Computed values

compound	symmetry	system	measured	method	remark	result
Cs2S2	Immm	-	-	r²SCAN	-	magnetization M 0.00 μ_B/atom
Ag2CuSn	I-4m2	-	-	PET-MAD-S 1.6 (machine-learned potential)	doubtful: it relaxed to a cell whose proportions differ from the given one's by over 8%	elastic stiffness c44 30.32 GPa; Poisson's ratio (Hill) 0.420; longitudinal acoustic velocity (polycrystalline average) 3.436 km s⁻¹; polycrystalline shear wave velocity 1.276 km s⁻¹; elastic Debye temperature θD 166.7 K
hexagonal Ti3B4Sb	P-6m2	element: Sb	-	PBEsol, harmonic	-	lowest non-acoustic phonon frequency at Γ using the PBEsol functional (negative values denote imaginary modes) 106 cm-1; GGA-PBEsol frequency of the top Gamma-point phonon excluding the LO shift 805 cm-1; minimum phonon wavenumber over wave vectors that double the unit cell (DFT-PBEsol, negative when imaginary) 70 cm-1; largest imaginary phonon frequency from PBEsol (shown as negative, 0 if none) 0 cm-1; ω_max (PBEsol phonons) 826 cm-1; average phonon frequency (PBEsol) 439 cm-1
Ta	Im-3m	+3% biaxial strain in the (001) plane	-	spline MEAM (force field)	-	strain energy 24.18 meV per atom; mean in-plane stress (negative in compression) 6.536 GPa
monoclinic Ge3Sb2Se6	Cm	Cd_Sb (site 1 of 2), 1/6 substitution	-	rVV10	-	density of states N(E) averaged over approximately EF ± 0.4 eV 0.136 states/eV per atom
orthorhombic NbBr3	Pmmn	-	-	HSE	-	theoretical smallest direct gap 1.03 eV
Pb5Se3Te2	C2/m	-	-	HSE	-	theoretical Eg^dir 1.014 eV
FeSeS	P2/m	1 + 1 superlattice	-	PET-OMat-S (machine-learned potential)	-	polycrystalline shear modulus in the Voigt-Reuss-Hill approximation 101.3 GPa; E_VRH 239.7 GPa; frequency of the highest optical mode at Γ in the computed cell 380.1 cm-1; Poisson's ratio (Hill) 0.182; longitudinal acoustic velocity (polycrystalline average) 6.553 km s⁻¹; polycrystalline shear wave velocity 4.084 km s⁻¹
hexagonal 4H-SiC with Al at a doping level of 10^17.8 cm⁻³ (growth conditions: 1500 °C, anion share 1)	-	-	-	r2SCAN	-	log₁₀ of the valence-band hole concentration in cm⁻³ 17.31; supersaturation Δμ -1.34 eV
trigonal AlBP2	P3m1	(11-20) in-plane biaxial strain of -0.5%	-	GGA-PBE	-	volume per atom 16.0 A^3/atom
hexagonal ScVB4	P6/mmm	-	-	GGA-PBEsol	-	ρ(300 K) for 8 nm × 8 nm wire 23.4 μΩ-cm
Mo4SSe7	Cm	+1.6% biaxial strain in the (100) plane	-	PET-MAD-S 1.6+D3(BJ) (machine-learned potential)	-	volume per atom 20.9 A^3/atom
hexagonal NaSnN	P63mc	-	-	r²SCAN	-	crystal density 4.89 g cm⁻³; ΔE vs. competing phases 17 meV per atom; cohesive energy per atom 3.21 eV/atom
hexagonal ZnS	-	at a pressure of 5 GPa	ZnS (P63mc) at ambient pressure: hole mass = 1.4 m_e (along c, top)	PBE+D3	-	orientationally averaged effective hole mass (harmonic average) 0.447 m₀
orthorhombic TiTa3Nb3Mo	Pmm2	-	-	r2SCAN+rVV10	-	crystal density 11.53 g cm⁻³; cohesive energy per atom 7.04 eV/atom; density of states at the Fermi energy 1.40 per eV per atom
trigonal ordered Sn0.25Si0.75	P3m1	(0001) in-plane biaxial strain of +2%	-	r²SCAN	-	volume per atom 24.3 A^3/atom
hexagonal ordered W0.5Mo0.5N	P-6m2	-	-	r²SCAN	-	volume per atom 10.2 A^3/atom
orthorhombic Rb2PdP2	Cmcm	-	-	GGA-PBE	-	crystal density 3.77 g cm⁻³; ΔE vs. competing phases -122 meV per atom; cohesive energy per atom 2.97 eV/atom
tetragonal GaAl2N3	I4/mmm	+3% strain applied along the [100] axis	-	rev-vdW-DF2	doubtful	orientationally averaged effective hole mass (harmonic average) 0.567 m₀
cubic CrMo	Pm-3m	-	-	PET-OMAD-S (machine-learned potential)	-	B0 256 GPa
trigonal VSiC2	P3m1	-	-	GGA-PBE	-	wavenumber of the lowest-lying optical phonon at the Brillouin zone centre (negative if imaginary) 129.8 cm-1
orthorhombic Ca2Pt	Pnma	-	-	r²SCAN	-	hyperbolic window width ΔE 0.00 eV; chroma √(a*² + b*²) 27; CIELAB L* 82; CIELAB a* -6; b* 27; smallest principal plasma frequency ħω_p 2.77 eV
rhombohedral Li3Ga	R-3m	-	-	GGA-PBE	-	magnetization M 0.00 μ_B/atom
hexagonal LiO	P63/mmc	(11-20) in-plane biaxial strain of +3%	unstrained LiO (P63/mmc): optical gap = 3.0 eV (powder, 295 K, UV/Vis diffuse reflectance)	HSE06@PBE	-	theoretical E_gap 4.22 eV